## NiMgAs [F-43m]
DFT (PBEsol) results
DOS within ~0.2 eV of EF: 0.526 states/eV per atom
mean magnitude of the group velocity on the Fermi surface: 5.795 10⁵ m/s
VRH shear modulus G: 42.10 GPa
VRH-averaged elastic modulus E: 111.1 GPa
elastic constant C11: 158.4 GPa
elastic constant C12: 74.50 GPa

## ScCuPtSn [F-43m]
DFT (PBEsol) results
DOS within ~0.2 eV of EF: 0.361 states/eV per atom
mean magnitude of the group velocity on the Fermi surface: 5.133 10⁵ m/s
VRH shear modulus G: 27.45 GPa
VRH-averaged elastic modulus E: 77.29 GPa
orientationally averaged unscreened plasma frequency: 3.928 eV
ρ0λ averaged over transport directions: 17.19 10⁻¹⁶ Ω m²

## Cu2Br3Cl [Pm], on the lattice of Ag2Br3Cl
rVV10 results
DOS within ~0.2 eV of EF: 0.630 states/eV per atom
spin polarization around the Fermi energy: -9.88 %
largest local magnetic moment (spin contribution): 0.420 μ_B

## Li5CdCu4 [Cmmm]
r2SCAN meta-GGA results
DOS within ~0.2 eV of EF: 0.273 states/eV per atom

## Sc5PTe4 [Immm]
DFT (PBEsol) results
DOS within ~0.2 eV of EF: 0.695 states/eV per atom
VRH shear modulus G: 36.30 GPa
VRH-averaged elastic modulus E: 93.63 GPa
Voigt-Reuss-Hill Poisson ratio ν_VRH: 0.290
longitudinal acoustic velocity (polycrystalline average): 4.721 km/s
polycrystalline transverse sound velocity: 2.569 km/s

## SrMg4Sc [F-43m], +2.4% uniaxial strain parallel to [110]
HSE06 hybrid DFT results
DOS within ~0.2 eV of EF: 0.589 states/eV per atom
ΔE vs. the undeformed cell: 2.093 meV/atom
uniaxial stress (+ tensile, − compressive): 1.171 GPa

## PbHgSe2 [Amm2], P = 1 GPa
r2SCAN+rVV10 results
DOS within ~0.2 eV of EF: 0.263 states/eV per atom
mean magnitude of the group velocity on the Fermi surface: 4.458 10⁵ m/s

## Pd7Ag [Fm-3m]
DFT (PBEsol) results
DOS within ~0.2 eV of EF: 1.660 states/eV per atom
VRH shear modulus G: 54.92 GPa
VRH-averaged elastic modulus E: 150.4 GPa
elastic constant C11: 233.0 GPa
elastic constant C12: 170.5 GPa
elastic constant C44: 80.11 GPa

## Hf2Nb2N3 [Imm2], using the Hf2W2N3 cell parameters
r2SCAN meta-GGA results
DOS within ~0.2 eV of EF: 0.363 states/eV per atom

## FeCuN [P4/nmm]
r2SCAN meta-GGA results
DOS within ~0.2 eV of EF: 0.442 states/eV per atom
spin polarization around the Fermi energy: -3.25 %
largest local magnetic moment (spin contribution): 3.195 μ_B

## BaPtGa [P-6m2]
BLYP results
DOS within ~0.2 eV of EF: 0.758 states/eV per atom
mean magnitude of the group velocity on the Fermi surface: 4.400 10⁵ m/s
VRH shear modulus G: 11.99 GPa
VRH-averaged elastic modulus E: 33.26 GPa
elastic constant C11: 74.04 GPa
elastic constant C12: 57.81 GPa

## HfReSe3Te [P3m1]
DFT-LDA results
DOS within ~0.2 eV of EF: 0.742 states/eV per atom
spin polarization around the Fermi energy: 22.60 %
largest local magnetic moment (spin contribution): 0.626 μ_B

## fluorite-type PtSn2 [Fm-3m], +0.75% biaxial strain in the (111) plane
HISS+SOC results
DOS within ~0.2 eV of EF: 0.272 states/eV per atom
mean magnitude of the group velocity on the Fermi surface: 9.505 10⁵ m/s
ΔE vs. the undeformed cell: 1.313 meV/atom
⟨σ∥⟩ (tension positive): 1.233 GPa

## BaCuO2 [P4/nmm]
PBEsol+SOC results
DOS within ~0.2 eV of EF: 0.614 states/eV per atom
largest local magnetic moment (spin contribution): 0.140 μ_B
maximum magnitude of the site-projected orbital moment: 0.015 μ_B

## Zr4ZnGa [I422]
r2SCAN meta-GGA results
DOS within ~0.2 eV of EF: 0.809 states/eV per atom
orientationally averaged unscreened plasma frequency: 3.044 eV
in-plane Drude plasma frequency: 2.234 eV
unscreened plasma frequency along c: 4.221 eV
ρ0λ averaged over transport directions: 19.07 10⁻¹⁶ Ω m²
ab-plane ρ × λ: 32.73 10⁻¹⁶ Ω m²

## Y2Pt6Al, (001)-oriented film, ~12 Å thick, indexed on the ordered crystal's axes
MS1 results
DOS within ~0.2 eV of EF: 0.451 states/eV per atom

## In2SbSe [P4/mmm], (110) slab, 5.9 Å slab
HSE06 hybrid DFT results
DOS within ~0.2 eV of EF: 0.258 states/eV per atom

## TiNi3SiGe [P-6m2], P = 4 GPa
DFT (PBEsol) results
DOS within ~0.2 eV of EF: 0.700 states/eV per atom

## TaHf2C2 [R-3m], using the TaV2C2 cell parameters
DFT-LDA results
DOS within ~0.2 eV of EF: 0.406 states/eV per atom

## PtPd2Al [P4/mmm]
r2SCAN-L results
DOS within ~0.2 eV of EF: 0.804 states/eV per atom
mean magnitude of the group velocity on the Fermi surface: 3.613 10⁵ m/s

## Ba2Mn2Rh2As3P [C2]
DFT (PBEsol) results
DOS within ~0.2 eV of EF: 0.574 states/eV per atom

## TiRhCu2 [I4/mmm]
rMS-RPBEl results
DOS within ~0.2 eV of EF: 0.416 states/eV per atom
mean magnitude of the group velocity on the Fermi surface: 3.910 10⁵ m/s

## Pd7In [Fm-3m]
DFT (PBEsol) results
remark: doubtful
DOS within ~0.2 eV of EF: 1.364 states/eV per atom

## Pd4S [P-421c]
HSE03 results
DOS within ~0.2 eV of EF: 0.392 states/eV per atom

## C11b Ti2Pd, +1.5% uniaxial strain parallel to [001]
LAK results
DOS within ~0.2 eV of EF: 0.607 states/eV per atom
mean magnitude of the group velocity on the Fermi surface: 4.430 10⁵ m/s

## PdPtSi2 [P4mm], +1% uniaxial strain along [100], other dimensions held
SOGGA results
DOS within ~0.2 eV of EF: 0.187 states/eV per atom
mean magnitude of the group velocity on the Fermi surface: 7.337 10⁵ m/s
ΔE vs. the undeformed cell: 0.989 meV/atom
uniaxial stress (+ tensile, − compressive): 2.351 GPa

## MoRhPt [I4mm], (110) surface, 9.7 Å film
BEEF-vdW results
DOS within ~0.2 eV of EF: 1.135 states/eV per atom

## Co7Sn [Fm-3m]
vdW-DF-cx results
DOS within ~0.2 eV of EF: 1.326 states/eV per atom
spin polarization around the Fermi energy: -66.87 %
largest local magnetic moment (spin contribution): 1.659 μ_B

## cubic Heusler Mn3Ga
DFT-LDA results
DOS within ~0.2 eV of EF: 1.080 states/eV per atom
mean magnitude of the group velocity on the Fermi surface: 1.596 10⁵ m/s
largest local magnetic moment (spin contribution): 3.012 μ_B
measured: Mn3Ga (I4/mmm): ordered moment 3 μB (powder, for Mn, neutron diffraction)

## Nb5V [C2/m]
r2SCAN-L results
DOS within ~0.2 eV of EF: 1.582 states/eV per atom

## Co3Ni [P-6m2], biaxially strained by +1% in the (0001) plane, cell otherwise fixed
WC results
DOS within ~0.2 eV of EF: 0.993 states/eV per atom
mean magnitude of the group velocity on the Fermi surface: 2.972 10⁵ m/s
spin polarization around the Fermi energy: -68.48 %
largest local magnetic moment (spin contribution): 1.698 μ_B

## PdIn5 [P4/mmm]
WC results
DOS within ~0.2 eV of EF: 0.384 states/eV per atom